Simulation summary

compound, space group, system, experimental value, functional, remark, result
Cu3FrO2, No. 164, -, -, DFT-r2SCAN, -, r²SCAN energy gap without spin-orbit interaction 1.60 eV
CdMgTe2, No. 122, "(102) facet, CdMgTe2-terminated, with CdMgTe2 beneath, from the bulk band edges", -, DFT-HSE06, -, surface electron affinity 3.6 eV
Ba2MgBi2, Cmc21, "Al on Mg's site, in the growth that favours it most", -, r²SCAN+rVV10 with HSE06 band edges, -, energy of formation for net charge +1 with the electron chemical potential at the VBM -0.10 eV; energy of formation for net charge 0 with the electron chemical potential at the VBM 0.84 eV
LuTa3O9, P21/m, holes, -, r²SCAN + spin-orbit coupling, -, maximum PF/τ at 600 K 30 ×10¹⁰ W/(m K² s); maximum PF/τ at 900 K 29 ×10¹⁰ W/(m K² s)
Sr2Rh4Sn3As, P-4m2, -, -, DFT-r2SCAN, -, electron occupation of the 4d subshell per rhodium atom 8.5; barycentre of the filled part of the Rh 4d band referenced to the Fermi energy -2.43 eV; electron occupation of the 5s subshell per tin atom 1.5; barycentre of the filled part of the Sn 5s band referenced to the Fermi energy -7.89 eV; electron occupation of the 5p subshell per tin atom 2.8; barycentre of the filled part of the Sn 5p band referenced to the Fermi energy -3.04 eV
epsilon-FeSi, No. 198, -, "shear modulus = 116.5 GPa (ultrasonic interferometry with synchrotron X-rays), Young's modulus = 310 GPa, density = 6.1 g/cm³, bulk modulus = 168.9 GPa (ultrasonic interferometry with synchrotron X-rays)", DFT-r2SCAN, -, shear modulus 134 GPa; E 328 GPa; Poisson's ratio σ 0.22; mass per unit volume 6.35 g/cm^3; bulk modulus B 197 GPa; universal anisotropy index A^U 0.01
Al3FeY2, No. 166, -, -, DFT-r2SCAN, -, distance to the convex hull 25 meV/atom; cohesive energy 4.37 eV per atom; mass per unit volume 4.48 g/cm^3
AlScCO, No. 186, vacant O site, -, r²SCAN with HSE06 band edges, further charges may be stable, emission FWHM at 300 K for electron capture in charge state +1 0.44 eV
ordered zinc-blende GaInAs2, -, "Au_i migration, 1+ charge state", -, RPA+ on r²SCAN's orbitals, -, migration energy barrier Em within the (0 0 1) plane 0.43 eV
Pb2YSbO6, No. 12, -, -, DFT-PBEsol, -, lowest q = 0 optical phonon frequency ν_opt (minus sign if imaginary) -29.56 cm^-1; average high-frequency dielectric constant 5.897; orientationally averaged refractive index in the long-wavelength limit 2.428
Y3IrPtIn3, P-6, -, -, DFT-r2SCAN, -, B0 89 GPa
Er2SmK3O6, No. 12, -, -, r²SCAN shifted to the HSE06 gap, -, refractive index along c* at a wavelength of 589 nm 1.78; index of refraction along a at a wavelength of 589 nm 1.86; b-axis refractive index at 589 nm 1.86
amorphous Si52C40N8 at 2.439 g/cm³, -, -, -, r²SCAN+rVV10, a learned potential made the glass, E 198.319 GPa; mean nearest-neighbour bond distance 1.942 Å; formation energy per atom 0.115 eV per atom; pressure (p) -10.581 GPa
C15H15N3O5S, No. 2, -, -, r²SCAN+rVV10, -, ΔE(VB1–VB2) 0.21 eV
Ta2O9Te2, No. 14, "vacant O site, site 4e at 0.28 0.07 0.91", -, r²SCAN with HSE06 band edges, further charges may be stable, ε(0/+2) − Ev 2.76 eV; Ec − ε(0/+2) 1.92 eV
Ag2GeTe2S, No. 36, -, -, r²SCAN + spin-orbit coupling, "The undoped crystal's own electrons and holes change the coefficient by 10 μV/K or more up to 10¹⁸ per cm³ at 300 K, up to 10¹⁹ at 600 K and up to 10²⁰ at 900 K, and the second set's often at heavier doping and lower temperature too. Those values, of which some even have their sign reversed, hang on the gap, and on giving electrons and holes the same relaxation time. r2SCAN usually makes a gap too narrow. HSE06 gives these bands a gap of 0.62 eV", "Sc (undoped, 300 K) -340 μV/K; Sc (undoped, 600 K) -197 μV/K; Sc (undoped, 900 K) -120 μV/K"
RhPd3Te6, No. 146, -, -, DFT-r2SCAN, -, B0 84 GPa
CuCeLa2S5, No. 36, -, -, DFT-r2SCAN, -, E_form -2.1 eV per atom
LaSeH, No. 187, -, -, WC, -, c13 38.36 GPa; c33 155.1 GPa; c44 50.74 GPa; median energy of optical transitions 4.960 eV; νH 0.231; polycrystalline longitudinal sound velocity 4.858 km s⁻¹
Na6MgBr8, Fm-3m, -, -, r²SCAN+rVV10, -, Bader volume averaged over Na sites 9.4 Å3; Bader volume averaged over Mg sites 6.1 Å3; Bader volume averaged over Br sites 41.6 Å3
La4N2O, -, "thin (11-20)-oriented layer, about 9 Å thick (on the ordered crystal's own axes), with Gd for the outermost La", -, DFT-PBEsol, -, average DOS within approximately ±0.2 eV of the Fermi level 0.743 states/eV per atom; spin polarization around the Fermi energy -21.24 %; maximum site-projected spin moment 6.733 μ_B
amorphous Si47C30N17H6 (mass density 2.497 g cm⁻³), -, -, -, r²SCAN+rVV10, a learned potential made the glass, E 199.087 GPa; mean nearest-neighbour bond distance 1.899 Å; formation energy per atom -0.142 eV per atom; pressure (p) -9.580 GPa
Sr2TeSe, No. 123, -, -, SCAN0, -, calculated Eg^dir 2.454 eV
FeRu3La2, No. 166, -, -, DFT-PBEsol, -, V/N 18 A^3/atom
WO3, No. 14, "O-site F, site 4e at 0.04 0.54 0.28, in the growth that favours it most", -, r²SCAN with HSE06 band edges, further charges may be stable, formation energy (EF = Eg/2) -1.39 eV
CuAcSrO4, No. 63, -, -, DFT-r2SCAN, -, electron effective mass along [100] 1.5 m_0; b-axis electron effective mass 1.9 m_0; electron effective mass along c 3.4 m_0
Be3IrMn2, No. 194, -, -, DFT-r2SCAN, -, mass per unit volume 8.12 g/cm^3; energy above the lowest-energy combination of other phases 69 meV/atom; cohesive energy 4.54 eV per atom; D(EF) 0.34 per eV per atom
Ca2PtO4, Cmmm, -, -, SG4, without LO-TO splitting, highest-frequency Γ mode without LO–TO splitting 537 cm^-1
Pd2CuAgAu4, P4/mmm, -, -, DFT-r2SCAN, -, CIELAB lightness L* 79; CIELAB a* 1; b* 5; C*ab 6
Al2CuIr2NiZr2, No. 115, -, -, DFT-r2SCAN, -, E_form -0.8 eV per atom
Zn2NI, No. 62, -, -, DFT-r2SCAN, -, B0 64 GPa
Ag2RbKO4, No. 38, -, -, DFT (LDA), -, E_form -0.9 eV per atom